Computed values

Calculations on Cr substituting for Cu (Cr$_\text{Cu}$) in chalcopyrite copper aluminum ditelluride (site fraction 1/8) with r2SCAN yield a substitutional energy of 0.52 eV.
With r2SCAN, we obtain for PrMgRh (Pnma, orthorhombic) a ΔE$_{f}$ of -0.59 eV/atom.
Calculations on La$_{3}$Ni$_{2}$Al$_{7}$ (R$\bar{3}$m, rhombohedral) with r2SCAN yield a shear modulus of elasticity of 53.3 GPa, an E-modulus of 132 GPa, a Poisson ratio (ν) of 0.24, a density ρ of 5.12 g cm⁻³, a bulk modulus of elasticity of 83.6 GPa and a universal anisotropy factor A$_{U}$ of 0.12.
Calculations on Ba$_{4}$Mn$_{3}$O$_{7}$(BO$_{3}$) (Amm2, orthorhombic) (T = 300 K) with r²SCAN+U yield an ω at 50% κ$_{ph}$ accumulation (100 nm grains) of 203 cm-1 and an ω at 90% κ$_{ph}$ accumulation (100 nm grains) of 418 cm-1.
Calculations on MnVF$_{5}$·2H$_{2}$O (Imma, orthorhombic) with r²SCAN+U yield a bulk elastic modulus of 57 GPa.
When YPd2Sn (Fm-3m) is measured, a = 6.716 Å (polycrystal, powder X-ray diffraction). With r2SCAN, we obtain for Heusler YPd$_{2}$Sn an a-axis lattice constant of 6.752 Å, a density ρ of 9.073 g cm⁻³, an average distance from each atom to its closest neighbor of 2.924 Å, a minimum first-shell coordination distance d$_{min}$ of Pd of 2.924 Å and a distance from Pd to its farthest first-shell neighbor of 2.924 Å.
With SCAN, we obtain for K$_{2}$Sb$_{2}$TeSe$_{3}$ (P1, triclinic) an electron effective mass of 0.39 mₑ.
With r²SCAN+rVV10, we obtain for Fm-3m ScS(100) on P4/nmm ZrS(001) a work of separation of 1.17 J/m^2, a shortest interatomic distance across the interface of 2.67 Å and a contact potential difference of -0.444 eV.
With r2SCAN, we obtain for a vacant In site (Va$_\text{In}$) in a-InGaZnO$_{4}$ (⟨…⟩ over sites) (remark: the same calculation in HSE06 failed its lab check; a learned potential made the glass) a trap level E$_{t}$ − E$_{v}$ (-1/-2) of 1.13 eV, a trap level E$_{t}$ − E$_{v}$ (-2/-3) of 0.80 eV and a trap level E$_{t}$ − E$_{v}$ (-1/-3) of 0.97 eV.
With HSE06, we obtain for SrGaPaO$_{5}$ (C2/c, monoclinic) a calculated minimum direct band gap of 5.40 eV, a calculated E$_{gap}$ with SO coupling of 5.10 eV and a calculated spin-orbit-corrected direct band-gap energy of 5.10 eV.
With r²SCAN+rVV10, we obtain for a-GeTe (atomic ratio Ge:Te = 14:86) (remark: a learned potential made the glass; its conductivities tend to be high) a k$_{min}$(300 K) in the Cahill-Pohl model of 0.23 W/(m K), a high-temperature amorphous limit of thermal conductivity (Cahill–Pohl) of 0.23 W/(m K), a longitudinal acoustic (LA) sound velocity v$_{LA}$ of 2.15 km s⁻¹ and a shear-wave velocity V$_{S}$ of 1.15 km s⁻¹.
With r²SCAN+rVV10, we obtain for the (10-1) surface of BaAuSbTe3 (P21/m) (ending in Ba over Te, from the bulk band edges) a surface IP of 2.99 eV.
Calculations on Ca2Ir2Zn3Ga (Cm) with r2SCAN yield a density of states at the Fermi energy including spin-orbit interaction of 0.39 per eV per atom.
With r2SCAN, we obtain for NaCuSe (P4/nmm, tetragonal) a frequency of the strongest IR mode of 166 cm-1, an intensity of the strongest IR band of 199 km/mol, a total infrared intensity of 408 km/mol and a largest ω$_{LO}$ among the polar modes of 204 cm-1.
Calculations on LaMg$_{4}$Cu$_{2}$ (P4$_{2}$/mnm, tetragonal) with r2SCAN yield a mean Bader charge on lanthanum atoms of 1.30 e, a mean Bader charge on magnesium atoms of 1.25 e and a mean Bader charge on copper atoms of -3.16 e.
With r2SCAN, we obtain for TbCu2In (Fm-3m) a Re(ε) at 633 nm of 3.4 and an absorptive part ε$_{2}$ of the complex permittivity for 633 nm light of 15.